First-principles data

Q: What does r2SCAN meta-GGA give for ErRuSi (Pnma)?
A: The Ru–Si nearest-neighbor distance is 2.44 angstrom and the Er–Ru nearest-neighbor distance is 2.90 angstrom.

Q: What does r2SCAN meta-GGA give for TiS (P63/mmc) (-2.4% uniaxial strain along [1-100])?
A: The cell volume per atom is 14.7 Å³/atom.
In the lab, unstrained TiS (P63/mmc) shows a volume of 15.18 Å³/atom (diffraction).

Task: estimate the HSE06 hybrid DFT result for gallium substituting for silicon next to a hydrogen interstitial in 4H-SiC.
Answer: defect magnetic moment μ in the q = 0 state 0 μ_B and defect magnetic moment μ in the q = -2 state 0 μ_B

Q: What does HSE06 hybrid DFT give for K18SbP5 (P-6m2)?
A: The calculated band gap Eg is 0.82 eV.

Task: estimate the r²SCAN+rVV10 result for ZrSnS3 (Pnma).
Answer: specific heat cv at 298 K 0.374 J g⁻¹ K⁻¹

Task: estimate the r²SCAN+rVV10 result for La2PSe (Pmmn).
Answer: luminous transmittance of a 10 nm thick film 71 %, hyperbolic spectral bandwidth Δ(ħω) 0.00 eV and average imaginary part of the interband relative permittivity (800–2500 nm) 3.5

Task: estimate the r²SCAN+U result for Li3CuMo2O8 (R3).
Answer: incompressibility 51 GPa

Q: What does r²SCAN+U give for FeAl2O4 spinel?
A: The calculated band gap Eg is 2.80 eV.

Task: estimate the r²SCAN with HSE06's shift result for non-crystalline Zn0.62In0.2Ga0.13Sn0.05O1.22 (remark: a learned potential made the glass).
Answer: real part of the refractive index at 633 nm 2.072

Task: estimate the r²SCAN+rVV10 result for BaSrAu (C2/m).
Answer: Sr–Au nearest-neighbor distance 3.12 angstrom and Ba–Au nearest-neighbor distance 3.23 angstrom

Q: What does PBEsol+DMFT give for Fe3Co (Immm) (+3% biaxial strain in the (010) plane)?
A: The maximum long-time d-shell magnetic moment in the paramagnetic phase is 2.265 μ_B and the maximum instantaneous local moment of a d shell is 2.605 μ_B.

Task: estimate the r2SCAN meta-GGA result for TiTaMn2Rh2Al2 (P-4m2).
Answer: saturation magnetisation μ_0M_s 0.11 T and degree of spin polarisation at the Fermi energy -97 %

Q: What does DFT (PBEsol) give for NbOsP (F-43m)?
A: The G_Hill is 75.33 GPa, the Young's modulus (Voigt–Reuss–Hill average) is 203.8 GPa, the single-crystal elastic constant C11 is 305.6 GPa, the single-crystal elastic constant C12 is 193.2 GPa, the single-crystal elastic constant C44 is 91.68 GPa and the Poisson's ratio (Hill) is 0.353.

Q: What does r²SCAN+D3(BJ) give for C6I6 (P21/c) (-0.75% biaxial strain in the (001) plane)?
A: The effective mass of electrons is 0.64 mₑ.

Q: What does r2SCAN meta-GGA give for K6Si2O7 (P21/c)?
A: The r2SCAN electronic dielectric constant is 2.44.

Task: estimate the r2SCAN meta-GGA result for Fe4As3 (C2/m).
Answer: Fe–As nearest-neighbor distance 2.47 angstrom

Task: estimate the r²SCAN + spin-orbit coupling result for ScMnRu2C (P4/mmm).
Answer: magnetic anisotropy energy density -1.77 MJ/m³ and magnetocrystalline energy -0.73 meV per magnetic atom

Q: What does r2SCAN meta-GGA give for Ca4MnN4 (P-1)?
A: The incompressibility is 95 GPa.

Task: estimate the r2SCAN meta-GGA result for TmAcW2N6 (C2/c).
Answer: hole mass along an axis tilted 23° from [10−1] 0.76 mₑ, hole effective mass along b 1.5 mₑ and hole mass along an axis tilted 9° from [101] 2.8 mₑ

Q: What does r2SCAN meta-GGA give for Na2Mg(SeO4)2·2H2O (P-1)?
A: The energy separation between the two highest valence bands is 0.00 eV.

Task: estimate the r²SCAN+rVV10 result for K2Na2US4 (C2/m).
Answer: CB effective mass me* at 18° from the a* direction 2.8 mₑ, electron effective mass along b 12 mₑ and effective mass of electrons at an angle of 18° to the crystallographic c axis 14 mₑ

Q: What does r²SCAN+rVV10 with HSE06 band edges give for P-4m2 CdZnTe2(112) [zincblende (110)] on I41/amd ZrSiO4(110)?
A: The valence band offset ΔEv (positive if lower in ZrSiO4) is 3.87 eV and the conduction band offset ΔEc (positive if lower in ZrSiO4) is -1.09 eV.

Q: What does DFT (PBEsol) give for MnFe2PdPt2 (P4mm) (on the lattice of MnFe2PdNi2)?
A: The magnetization M is 1.35 μ_B/atom.

Task: estimate the BEEF-vdW result for Cd3As2 (I41/acd).
Answer: formation energy from the elements -0.09 eV/atom
In experiments on it, the formation enthalpy is -10 kcal/mol (298 K).

Q: What does r2SCAN meta-GGA give for Au5Zn (P-62m)?
A: The formation energy from the elements is -0.07 eV/atom.

Q: What does r²SCAN+rVV10 give for Co(0001) on an orthorhombic perovskite-type CaZrO3(001) substrate (remark: this method failed a lab check: a work of adhesion's change between two substrates)?
A: The work of separation is 1.41 J/m², the work of adhesion (limited to the metal's work of cohesion) is 1.41 J/m² and the Young–Dupré contact angle is 117 deg.

Task: estimate the r²SCAN with HSE06 band edges result for vanadium substituting for magnesium in T2-MgAl2C2.
Answer: no. of unpaired electrons for defect charge +2 1, no. of unpaired electrons for defect charge +1 2 and no. of unpaired electrons for defect charge 0 3

Q: What does r2SCAN meta-GGA give for a neutral aluminum-on-arsenic antisite defect (next to 2 Al and 2 In) in In2AlAsSb2 (Pm) (24-atom cell, from the pure elements) (remark: doubtful)?
A: The ΔEf is 2.36 eV.

Task: estimate the r2SCAN meta-GGA result for Ag6InSb (P-6m2).
Answer: ab-plane electron-phonon resistivity at 300 K 15.38 μΩ·cm, 300 K lattice-scattering resistivity along c 12.53 μΩ·cm, λ 0.362 and electronic mean free path at T = 300 K 11.39 nm

Q: What does r²SCAN with HSE06 band edges give for fluorine substituting for selenium in monoclinic Ga2Se3 (site 4a at 0.13 0.41 0.36, in the growth that favours it most)?
A: The formation energy in the +1 charge state with the Fermi level at the valence band maximum is -0.12 eV and the formation energy in the -1 charge state with the Fermi level at the valence band maximum is 2.73 eV.

Task: estimate the r2SCAN meta-GGA result for lithium niobate-type MgTiO3 (at 600 K).
Answer: single-grain lattice thermal conductivity κl (a axis, 100 nm grain) 5.1 W m-1 K-1, b-axis lattice thermal conductivity of a single 100 nm grain 5.1 W m-1 K-1 and intragrain lattice thermal conductivity along c for a grain size of 100 nm 4.7 W m-1 K-1

Task: estimate the r2SCAN meta-GGA result for Sr10Si10O (Immm).
Answer: superconducting gap Δ 1.6 meV, relative spread of SC gap values 83 %, λL 180 nm, coherence length ξ 19 nm, electronic specific heat coefficient γ including electron-phonon enhancement 31 mJ/(K² mol of formula units) and density of states at the Fermi level for both spins 0.28 per eV per atom